Values from experiment

- TbH6C6O9 (Pnnm, Z = 4, 150 K, diffraction): volume of the unit cell (measured) 884.7 Å³
- GaPt5P (tetragonal 1-5-1 layered structure, P4/mmm, 7 atoms per cell, 300 K, synchrotron powder XRD): volume of the unit cell (measured) 104.3 Å³